DFT results

PET-MAD-S 1.6 (machine-learned potential) predicts that Sr6CuN (#12) has an average volume per atom of 39 Å3/atom.
r2SCAN+U gives Cs2V4O9 (#84) an average volume per atom of 17 Å3/atom.
DFT-r2SCAN gives AuGe2SiP4 (#42) an average volume per atom of 20 Å3/atom.
DFT-r2SCAN gives Sr3CdRhO6 (#167) an average volume per atom of 14 Å3/atom.
DFT-r2SCAN predicts that Pd6GeSb (#123) has an average volume per atom of 16 Å3/atom.
r2SCAN+U predicts that Na2LiCeCl6 (#14) has an average volume per atom of 25 Å3/atom.
r2SCAN+U+rVV10 gives TlFe2AuI8 (#12) an average volume per atom of 39 Å3/atom.
AM05 predicts that NbAg (P4/mmm) has an average volume per atom of 17 Å3/atom.
r2SCANh gives Mg8Ga15AlSi8As32 (#82) an average volume per atom of 23 Å3/atom.
DFT-r2SCAN gives Mg2PtGe (#194) an average volume per atom of 18 Å3/atom.
DFT-r2SCAN gives barium orthotellurate (#14) an average volume per atom of 17 Å3/atom.
r2SCAN+rVV10 gives Cs5RbCl6 (#12) an average volume per atom of 40 Å3/atom.
DFT-r2SCAN gives Hf2Ge (#140) (biaxial ε∥ = -1.6%, (110) plane) an average volume per atom of 19 Å3/atom.
r2SCAN+U gives KNaNpO3 (#11) an average volume per atom of 16 Å3/atom.
DFT-HSE06 gives Li11CuMo6O24 (#1) an average volume per atom of 14 Å3/atom.
r2SCAN+rVV10 predicts that RbNiNpSe3 (#11) has an average volume per atom of 29 Å3/atom.
r2SCAN+U predicts that BaEr2CoO5 (#71) has an average volume per atom of 14 Å3/atom. Experimentally, it has a volume of 13.67 Å³/atom (diffraction).
DFT-r2SCAN gives NiRhAs (#129) an average volume per atom of 13 Å3/atom. When it is measured, the volume is 12.93 Å³/atom (diffraction).
SevenNet-l3i5+D3(BJ) (machine-learned potential) gives chlorine (#14) (remark: doubtful: it relaxed to a cell whose proportions differ from the given one's by over 8%) an average volume per atom of 28 Å3/atom. In experiments on Cl (Cmce), the volume is 29.05 Å³/atom (diffraction).
DFT-HSE06 predicts that Cs6Au2IBr3 (#5) has an average volume per atom of 52 Å3/atom.
r2SCAN+rVV10 gives Be(NH3)2Cl2 (P21/c) an average volume per atom of 11 Å3/atom.
DFT-r2SCAN gives LaAu2O4 (#88) an average volume per atom of 14 Å3/atom.
SevenNet-l3i5 (machine-learned potential) gives kesterite Ag2ZnSiS4 (biaxial ε∥ = -1.5%, (001) plane) an average volume per atom of 21 Å3/atom.
r2SCAN+U predicts that Ba2CuMn2F14 (C2/c) has an average volume per atom of 14 Å3/atom.